Within HSE06 hybrid DFT, F4 Ga1 Tl1 (C2/c) (remark: without LO-TO splitting) is found to have a highest zone-center phonon frequency of 605 cm⁻¹.

Within r2SCAN+rVV10, BaSiN2 (Cmce) is found to have a volume of 15.1 Å³ per atom. Experimentally, BaSiN2 (Cmce) has a volume of 15.09 Å³/atom (150 K, diffraction).

Within r2SCAN meta-GGA, Au1 F4 Na3 (P-3m1) is found to have an electronic permittivity by r2SCAN of 2.80.

Within DFT (PBE), C1 Cl2 P2 Sr2 (C2/m) is found to have a static dielectric constant of 10.9.

Within r2SCAN meta-GGA, Pb2TeO6 (P312) is found to have a formation energy of -1.13 eV per atom.

thorium germanate (I41/a) was studied in r2SCAN+rVV10, where its formation energy equals -3.08 eV per atom.

B1 F3 Ga2 O3 (P21212) was studied in r2SCAN meta-GGA, where its density equals 5.03 g/cm³, its energy above competing phases equals 18 meV/atom and its cohesive energy equals 5.16 eV/atom.

ytterbium orthovanadate (I41/amd) was studied in HSE06 hybrid DFT, where its calculated least direct gap equals 4.48 eV. Measurements on it find a band gap of 3.79 eV (optical absorption).

C1 O1 Th1 (C2/m) was studied in r2SCAN+D4, where its density equals 9.42 g/cm³, its energy above competing phases equals 107 meV/atom and its states at Fermi level equals 0.26 per eV per atom.

B7 Ca4 Ru8 (Pm) was studied in r2SCAN meta-GGA, where its formation energy equals -0.30 eV per atom.

Within r2SCAN+rVV10, Cl2 Mo1 O5 W1 (P-1) is found to have a density of 4.59 g/cm³, an energy above competing phases of 43 meV/atom and a cohesive energy of 5.39 eV/atom.

vanadium(III) oxybromide (Pmmn) was studied in r2SCAN+rVV10, where its largest atomic moment equals 1.49 μB, its magnetisation equals 0.00 T and its lead of parallel spins over the best other order equals -14 meV per magnetic atom.

Mn3CoNi8 (P4/mmm) was studied in SevenNet-l3i5 (machine-learned potential), where its bulk modulus equals 177 GPa.

As1 Li1 Te2 (R-3m) (carriers: holes) was studied in a calculation of masses (PBEsol's bands fitted to HSE06's, with spin-orbit coupling), where its assured complexity factor of the holes in HSE06 equals 10.7 and its least vertical distance from the holes' band to the next, near its edge, in HSE06 equals 0.44 eV.

Within DFT (PBEsol), TiSiC2 (R3m) (+2% biaxial strain in the (0001) plane) is found to have a volume of 12.0 Å³ per atom.

Within DFT (PBEsol), the fcc copper (001) surface (14.3 Å slab) is found to have a mean distance to the nearest neighbour of 2.512 Å, a distance between the film's outermost nuclei of 12.44 Å and a shortest distance between two atoms of 2.494 Å.

Within PET-OMat-S+D3(BJ) (machine-learned potential), half-Heusler LiMgP (F-43m) is found to have a volume of 17.1 Å³ per atom.

Au1 Ba3 (R-3c) was studied in r2SCAN meta-GGA, where its density equals 4.69 g/cm³, its energy above competing phases equals 5 meV/atom, its cohesive energy equals 2.81 eV/atom and its states at Fermi level equals 0.72 per eV per atom.

zincblende gallium antimonide (F-43m) (pressurized to 4 GPa) was studied in B3PW91, where its calculated band gap equals 1.52 eV. In the lab, GaSb (F-43m) at ambient pressure shows a band gap of 0.68 eV (300 K).

Within r2SCAN meta-GGA, Cs1 Hf1 Li1 S1 Se2 (Cmcm) is found to have a density of 5.37 g/cm³ and a cohesive energy of 4.40 eV/atom.

As1 In3 Te3 (R3m) (temperature: 300, bands: hse06, doping: 19) was studied in Boltzmann transport with scattering in proportion to the density of states (r2SCAN's bands fitted to HSE06's, with spin-orbit coupling), where its Seebeck coefficient with 10¹⁹ electrons per cm³ at 300 K, with scattering in proportion to the density of states equals -53 μV/K and its Seebeck coefficient with 10¹⁹ holes per cm³ at 300 K, with scattering in proportion to the density of states equals 295 μV/K.

Within r2SCAN meta-GGA, S2 Se2 Sn1 Sr3 (Cm) is found to have a density of 4.28 g/cm³, an energy above competing phases of 20 meV/atom and a cohesive energy of 4.37 eV/atom.

Co1 S8 Ti4 (C2/m) (double counting: fixed, kelvin: 600) was studied in PBEsol+DMFT at 600 K with a fixed double counting, paramagnetic, where its paramagnet's gap by DMFT equals 0.0 eV, its paramagnet's largest lasting local moment along one axis by DMFT equals 1.4 μB and its largest instantaneous local moment along one axis by DMFT equals 1.78 μB.

Within DFT (PBE), a nanosheet of zinc aluminum selenide (lattice fixed to that of ZnAl2S4) is found to have a lowest optical phonon at the zone centre (negative if imaginary) of 28.29 cm⁻¹.